Computed values

Cd3MnSe4 in R3m by PET-OMat-S (machine-learned potential) (remark: not the ground state; without LO-TO splitting) => top optical phonon 215 cm⁻¹
InGaZnO4 in P2/m, N on O's site next to N on O's site, an ordered alloy by r²SCAN => transition level above valence band (+2/+1) 1.01 eV, transition level above valence band (+1/-1) 1.14 eV, transition level above valence band (-1/-2) 1.49 eV
CdSb-type zinc monoantimonide by r²SCAN => shear modulus 35 GPa, Young's modulus 87 GPa [expt.: shear modulus = 30.6 GPa (polycrystal, 295 K, from ultrasonic speeds and density), Young's modulus = 80.6 GPa (single crystal, 300 K, Hill average of ultrasonic elastic constants)]
CrRhF6 in R-3 by r2SCAN+U => energy of formation -2.42 eV per atom
Pt3RhSe8 in R-3m by r2SCAN+rVV10 => calculated band gap 0.00 eV
Ni3C (10-14) (R-3c) on top of Cu (111) (Fm-3m), lattice match 3 by r2SCAN+rVV10 => work of separation 3.44 J/m², shortest distance across 2.22 Å, contact potential -0.556 eV
Tl2CrF6 in P-3m1 by r2SCAN+U shifted to the HSE06 gap => calculated onset above band gap 0.13 eV, onset of direct absorption at 10 per μm 4.60 eV, direct absorption at 589 nm 0.00 per μm, efficiency of an ideal solar cell 0.5 μm thick by direct absorption 7.9 %
MgBeSn2P4 in I-4 by HSE06 + spin-orbit coupling => undoped Seebeck coefficient (900 K) -125 μV/K
InSbSe2 in R-3m by LDA (remark: doubtful: it includes the strain energy of another functional's geometry) => energy of formation -0.29 eV per atom
Y2CF2 in P-3m1 by r²SCAN => energy above hull 0.0 meV/atom, cohesive energy 6.23 eV/atom, density 5.15 g/cm³
Sb3S2 in R-3m by r2SCAN+SOC => calculated band gap 0.00 eV
MgCdHgS3 in P-4m2 by PET-OMAD-S (machine-learned potential) => lowest optical phonon at the zone centre (negative if imaginary) 23.94 cm⁻¹, mean lattice thermal conductivity at 300 K 2.151 W/(m K), lattice thermal conductivity across the c axis at 300 K 2.644 W/(m K), lattice thermal conductivity along the c axis at 300 K 1.166 W/(m K), mean lattice thermal conductivity at 300 K with a single isotope of each element 2.186 W/(m K)
AgMn2InTe4 in I-42m by GGA-PBEsol (remark: without LO-TO splitting) => top optical phonon 202 cm⁻¹
MgGa6Al5 in C2/m by r²SCAN => bulk modulus 68 GPa
La4Rh3Ge in Pmm2 by r²SCAN => interband ε2 (3 eV) 16, interband ε2 (5 eV) 7.6
RhBiSe in P213, at 10 GPa by OFR2 => volume 19.4 Å³ per atom
SrCaAgF5 in Pnma by r²SCAN => density 4.81 g/cm³, energy above competing phases 59 meV/atom, cohesive energy 4.81 eV/atom
TiVCAs in P-6m2 by r²SCAN => plasma frequency 2.49 eV, rms Fermi velocity 3.08 ×10⁵ m/s, resistivity times mean free path 26.3 ×10⁻¹⁶ Ω m², lowest plasma frequency 2.40 eV, highest plasma frequency 2.66 eV, resistivity times mean free path along best axis 23.1 ×10⁻¹⁶ Ω m²
Y2MgF8 in C2/m, conduction-band electrons by r2SCAN + spin-orbit coupling => highest power factor over relaxation time (300 K) 5.6 ×10¹⁰ W/(m K² s), highest power factor over relaxation time (600 K) 14 ×10¹⁰ W/(m K² s), highest power factor over relaxation time (900 K) 19 ×10¹⁰ W/(m K² s)
SrAlSn3 in I4mm by r²SCAN => interband ε2 (0.5 eV) 36, interband ε2 (0.75 eV) 15, interband ε2 (1 eV) 8.5, interband ε2 (1.25 eV) 9.9, interband ε2 (1.5 eV) 14, interband ε2 (2 eV) 24
chalcopyrite silver indium sulfide in I-42d by the RPA on a reaction (on r2SCAN's orbitals) => energy to give off solid S by the RPA 0.50 eV per S atom
BaPtAl4Ge2 in R-3m by r²SCAN => quadrupole coupling size (Ge) 9.01 MHz, highest NQR line (Ge) 1.50 MHz
ordered LaGa0.5Al0.5 in Amm2 by r²SCAN => volume 28.8 Å³ per atom
ordered PbTe0.2S0.8(100) surface in I4/m by r²SCAN (remark: perhaps lowered by a distortion) => surface energy 0.24 J/m²
bilayer with MoSeTe on top of PdSe2 by HSE06 with r2SCAN's spin-orbit shift => calculated lower sheet's gap 2.252 eV, calculated upper sheet's gap 1.592 eV
G-lanthanum disilicate by r²SCAN => electron mass (at 2° from a) 6.9 m_e
Co5Cu2Ag7 in P4/mmm by LDA (remark: doubtful: it includes the strain energy of another functional's geometry) => energy of formation 0.42 eV per atom
Nb on GaP(001) by r2SCAN with HSE06 band edges (remark: this method failed a lab check: a barrier's change between two contacts on one III–V crystal; this method failed a lab check: a barrier's change between two nitrides or other such compounds on Si or Ge) => electron barrier 1.08 eV, hole barrier 1.16 eV
CaTh3N4(110) surface in Pm-3m by r²SCAN => surface energy 1.43 J/m²
MgRhF6 in P312 by r2SCAN + spin-orbit coupling => magnetic anisotropy constant -9.09 MJ/m³, magnetic anisotropy energy -5.3 meV per magnetic atom
Y2Sc4O9 in P63cm by r²SCAN => volume 12.9 Å³ per atom
HgCd2Te2Se in Cmc21, conduction-band electrons by r2SCAN + spin-orbit coupling (remark: The undoped crystal's own electrons and holes change the coefficient by 10 μV/K or more up to 10¹⁸ per cm³ at 900 K, and the second set's often at heavier doping and lower temperature too. Those values hang on the gap, and on giving electrons and holes the same relaxation time. r2SCAN usually makes a gap too narrow. HSE06 gives these bands a gap of 0.78 eV) => highest power factor over relaxation time (300 K) 0.87 ×10¹⁰ W/(m K² s), highest power factor over relaxation time (600 K) 2.4 ×10¹⁰ W/(m K² s), highest power factor over relaxation time (900 K) 4.5 ×10¹⁰ W/(m K² s)